Ba3As2O8 (R-3m): theory against experiment

Lattice constant a. Calculations give 5.753 Å with PBEsol, 5.783 Å with r2SCAN and 5.81 Å with HSE06. Measurements give 5.767 Å (diffraction), 5.753 Å (trigonal) and 5.774 Å (trigonal).

Lattice constant c. Calculations give 21.14 Å with PBEsol, 21.22 Å with HSE06 and 21.29 Å with r2SCAN. Measurements give 21.163 Å (diffraction), 21.204 Å (trigonal) and 21.18 Å (trigonal).

Formation energy. Calculations give -2.572 eV/atom with r2SCAN+D3(BJ), -2.421 eV/atom with MACE-MPA-0 (machine-learned potential), -2.537 eV/atom with r2SCANh, -2.524 eV/atom with r2SCAN, -2.367 eV/atom with PBEsol, -2.317 eV/atom with SevenNet-0 (machine-learned potential), -2.591 eV/atom with r2SCAN+rVV10, -2.62 eV/atom with the RPA on formation and cohesion (on r2SCAN's orbitals) and -2.377 eV/atom with HSE06. Experiment gives -3421.7 kJ/mol, or -2.728 eV/atom (formation enthalpy, 298.15 K), -3421 kJ/mol, or -2.727 eV/atom (formation enthalpy, 298 K) and -819 kcal/mol, or -2.73 eV/atom (formation enthalpy, 298 K).

Density. Calculations give 5.61 g/cm³ with r2SCANh, 5.671 g/cm³ with PBEsol, 5.55 g/cm³ with HSE06, 5.67 g/cm³ with r2SCAN+rVV10 and 5.57 g/cm³ with r2SCAN. Measurements give 5.6 g/cm³ (trigonal) and 5.612 g/cm³ (trigonal).

Heat capacity at 300 K. Calculations give 261.3 J/(K mol Ba3(AsO4)2) with r2SCAN, quasi-harmonic to first order, at constant pressure, with the electrons' part, if any and 261.3 J/(K mol Ba3(AsO4)2) with r2SCAN. In the lab it is 257.2 J/(mol K) (heat capacity, 298.15 K).

Volume. Calculations give 16.61 Å³/atom with SevenNet-0 (machine-learned potential), 15.55 Å³/atom with r2SCAN+rVV10, 15.77 Å³/atom with rSCAN, 15.72 Å³/atom with r2SCANh, 16.35 Å³/atom with MACE-MPA-0 (machine-learned potential), 15.48 Å³/atom with PBEsol, 15.61 Å³/atom with r2SCAN+D3(BJ), 15.89 Å³/atom with HSE06, 15.81 Å³/atom with r2SCAN and 15.73 Å³/atom with PET-OMAD-S (machine-learned potential). Measurements give 15.63 Å³/atom (diffraction).